First-principles data

Task: estimate the DFT (PBE) result for trigonal lithium hexafluorozirconate (remark: without LO-TO splitting).
Answer: ω_max(Γ) 554 1/cm

Task: estimate the r2SCAN+rVV10 result for Cs2PmUSe4 (P2/m, monoclinic).
Answer: volume per atom 33.8 Å^3/atom

Task: estimate the DD-RSH-CAM result for N on the O site in double perovskite Sr2MgUO6 (4e Wyckoff site, (x, y, z) = (0.18, 0.21, 0.46)) (remark: further charges may be stable).
Answer: (+3/+2) CTL above the VBM 0.98 eV, (+3/+2) CTL below the CBM 4.85 eV, (+2/+1) CTL above the VBM 2.63 eV, (+2/+1) CTL below the CBM 3.19 eV, (+1/−1) CTL above the VBM 2.69 eV and (+1/−1) CTL below the CBM 3.14 eV

Q: What does r2SCAN with HSE06 band edges give for a F-site vacancy in niocalite (Ca7NbSi4O17F) (in the growth limit that most favours this defect)?
A: The E_form at the VBM (q = +1) is -2.75 eV and the E_form at the VBM (q = 0) is 1.75 eV.

Task: estimate the r2SCAN+rVV10 and r2SCAN result for wurtzite cadmium sulfide (remark: signs depend on the cell's orientation).
Answer: piezoelectric coefficient d15 -15.8 pC/N, piezoelectric coefficient d31 -5.8 pC/N and piezoelectric coefficient d33 11.3 pC/N
In experiments on it, the piezoelectric coefficient d15 is -14 pC/N (hexagonal 6mm, single crystal), the piezoelectric coefficient d31 is -5.2 pC/N (hexagonal, single crystal) and the piezoelectric coefficient d33 is 10.3 pC/N (hexagonal 6mm, single crystal).

Q: What does DFT (r2SCAN) give for ScPt5 (C2/m, monoclinic)?
A: The worst-axis ρ0λ is 17.0 ×10⁻¹⁶ Ω m².

Task: estimate the HSE06 + spin-orbit coupling result for holes in h-boron nitride.
Answer: maximum S²σ/τ at 300 K 35 ×10¹⁰ W/(m K² s), maximum S²σ/τ at 600 K 73 ×10¹⁰ W/(m K² s) and maximum S²σ/τ at 900 K 110 ×10¹⁰ W/(m K² s)

Task: estimate the MS2 result for TiN (Pm-3m).
Answer: DOS near EF (about ±0.4 eV) 0.794 states/eV per atom

Q: What does DFT (r2SCAN) give for Rh2Cu (P-3m1)?
A: The absorptive part of the interband relative permittivity at 3 eV is 15 and the absorptive part of the interband relative permittivity at 5 eV is 4.3.

Q: What does DFT (r2SCAN) give for CaMg6In4 (P-6m2, hexagonal)?
A: The absorptive part of the interband relative permittivity at 3 eV is 9.1 and the absorptive part of the interband relative permittivity at 5 eV is 2.0.

Task: estimate the DFT (r2SCAN) result for LaB2C2 (I4/mcm, tetragonal).
Answer: electric field gradient (EFG) Vzz at lanthanum nuclei -6.79 ×10²¹ V/m², η of the EFG at La 0.00, absolute value of the nuclear quadrupole coupling constant of lanthanum 33.8 MHz, frequency of the uppermost La NQR line 7.25 MHz, electric field gradient (EFG) Vzz at boron nuclei 1.50 ×10²¹ V/m² and η of the EFG at B 0.24

Q: What does OFR2 give for Ta4GeP3 (C2)?
A: The DOS near EF (about ±0.4 eV) is 0.472 states/eV per atom.

Task: estimate the hybrid DFT (HSE06) result for C13H7Cl2N2O2 (P-1, triclinic).
Answer: calculated lowest direct bandgap 2.16 eV

Q: What does r2SCAN+U give for BaW2O6 (C2/m) (at 600 K)?
A: The ω at 50% κph accumulation (100 nm grains) is 58 1/cm and the ω at 90% κph accumulation (100 nm grains) is 405 1/cm.

Q: What does r2SCAN+rVV10 give for In(001)/single-layer PtS2?
A: The Wad (unrelaxed) is 0.552 J/m², the monolayer–substrate separation is 2.839 Å and the contact work function is 4.019 eV.

Task: estimate the r2SCAN with HSE06 band edges result for N vacancy in Mg2SnGeN4 (Pmn21) (site 2a at 0 0.36 0.11).
Answer: zero-phonon line (ZPL) for hole capture at q = 0 2.36 eV, Franck–Condon shift for hole capture at charge 0 0.51 eV, avg. phonon energy (h⁺ capture at q = 0) 55 meV, HR factor S, lower limit (h⁺ capture, charge state 0) 9.4, classical energy barrier for hole capture by multiphonon emission at charge 0 1.66 eV and PL band maximum ħω_max for radiative capture of a VBM hole in charge state 0 1.85 eV

Task: estimate the DFT (r2SCAN) result for RhPdSi2 (Pmc21, orthorhombic).
Answer: g(EF) 0.25 per eV per atom

Task: estimate the DFT (r2SCAN) result for C14H14I6Sn (Cc, monoclinic) (remark: doubtful).
Answer: directionally averaged hole effective mass (harmonic mean) 1.072 m0

Q: What does r2SCAN+rVV10 give for AgMgZn2Se4 (I-42m)?
A: The high-frequency edge of the phonon DOS is 302 1/cm, the average phonon frequency is 148 1/cm, the equivalent Debye temperature for the first phonon frequency moment is 285 K, the width of the largest phonon bandgap is 49 1/cm, the ZPE is 27.6 meV atom⁻¹ and the specific heat cv at 298 K is 0.327 J/(g K).

Q: What does rev-vdW-DF2 give for TiS2Br2 (C2/m, monoclinic)?
A: The volume per atom is 24.0 Å^3/atom.

Q: What does r2SCAN+rVV10 with HSE06 band edges give for cubic Rb2Se(110) on an orthorhombic SrZrO3(001) substrate?
A: The valence band offset Ev(Rb2Se) − Ev(SrZrO3) is 1.62 eV and the conduction band offset Ec(Rb2Se) − Ec(SrZrO3) is -1.06 eV.

Q: What does DFT (r2SCAN) give for Pd3Bi2Se2 (C2/m)?
A: The Pd 4d PDOS per atom integrated over occupied states is 9.2, the Pd 4d-band center vs. EF (occupied states) is -3.46 eV, the Bi 6s PDOS per atom integrated over occupied states is 1.9, the Bi 6s-band center vs. EF (occupied states) is -11.24 eV, the Bi 6p PDOS per atom integrated over occupied states is 2.9 and the Bi 6p-band center vs. EF (occupied states) is -3.48 eV.

Q: What does r2SCAN + spin-orbit coupling give for SrCaGe (Pnma, orthorhombic) (remark: The undoped crystal's own electrons and holes change the coefficient by 10 μV/K or more up to 10¹⁸ per cm³ at 600 K and up to 10¹⁹ at 900 K, and the second set's often at heavier doping and lower temperature too. Those values, of which some even have their sign reversed, hang on the gap, and on giving electrons and holes the same relaxation time. r2SCAN usually makes a gap too narrow)?
A: The undoped electrical conductivity over relaxation time along the a axis at 600 K is 0.0042 ×10¹⁸ per Ω m s, the undoped electrical conductivity over relaxation time along the a axis at 900 K is 0.074 ×10¹⁸ per Ω m s, the undoped conductivity σ along lattice vector b divided by scattering time τ at 600 K is 0.012 ×10¹⁸ per Ω m s, the undoped conductivity σ along lattice vector b divided by scattering time τ at 900 K is 0.22 ×10¹⁸ per Ω m s, the intrinsic σ/τ along c at 600 K is 0.0025 ×10¹⁸ per Ω m s and the intrinsic σ/τ along c at 900 K is 0.053 ×10¹⁸ per Ω m s.

Task: estimate the r2SCAN+rVV10 result for rutile-type calcium bromide (remark: has imaginary modes).
Answer: most imaginary phonon frequency -21 1/cm, high-frequency edge of the phonon DOS 263 1/cm and frequency of the highest longitudinal optical (LO) mode at the Γ point 263 1/cm

Q: What does DFT (PBEsol) give for the (001) face of TiO2 (titanium dioxide) (Pnma, orthorhombic) (9.0 Å thin film)?
A: The VBM depth below vacuum is 6.66 eV.
Measurements on TiO2 (P42/mnm) find a surface ionisation energy of 7.57 eV (single crystal, (001) face, UPS work function plus XPS valence-band edge).

Task: estimate the hybrid DFT (HSE06) result for Sc3In2Al2N7 (R-3m, rhombohedral) ((0001) in-plane biaxial strain of +2%, no out-of-plane cell relaxation).
Answer: lowest zone-centre optic mode frequency (negative when imaginary) 72.40 1/cm

Q: What does hybrid DFT (HSE06) give for C on Al's site next to Mg on Al's site in alpha-Al2O3 (R-3c) (remark: C_Al–Mg_Al(-4) has rearranged away from the named sites; the host may rearrange around C_Al–Mg_Al(-4); C_Al–Mg_Al(-4) may not be converged; C_Al–Mg_Al(-5) has rearranged away from the named sites; the host may rearrange around C_Al–Mg_Al(-5); some electrons of C_Al–Mg_Al(-5) may be the host's own; C_Al–Mg_Al(-5) may not be converged)?
A: The (−4/−5) CTL above the VBM is 7.77 eV and the (−4/−5) CTL below the CBM is 0.33 eV.

Q: What does AM05 give for Hf2TaTi3N6 (R32)?
A: The DOS near EF (about ±0.4 eV) is 0.365 states/eV per atom.

Task: estimate the r2SCAN+rVV10 result for TbTiVN4 (P-1, triclinic).
Answer: D_calc 5.51 g/cm^3 and E_hull (compound itself excluded from the hull) 27 meV atom⁻¹

Q: What does r2SCAN+rVV10 give for the rhombohedral Al2O3(0001)/orthorhombic PtF4(100) interface?
A: The ideal work of separation is 0.94 J/m², the d_min (film–substrate) is 1.81 Å and the interface dipole barrier is -3.02 eV.

Q: What does DFT (r2SCAN) give for a (112)-oriented Mg3Ni surface (P42/mnm, tetragonal) (NM calculation)?
A: The surface energy per unit area is 1.05 J/m².

Q: What does PET-OMAD-S+D3(BJ) (machine-learned potential) give for SrRu2O6 (P-31m, trigonal) (-0.75% equibiaxial strain in (11-20))?
A: The E_strained − E_unstrained is 0.539 meV atom⁻¹ and the mean in-plane stress σ∥ (positive = tensile) is -0.868 GPa.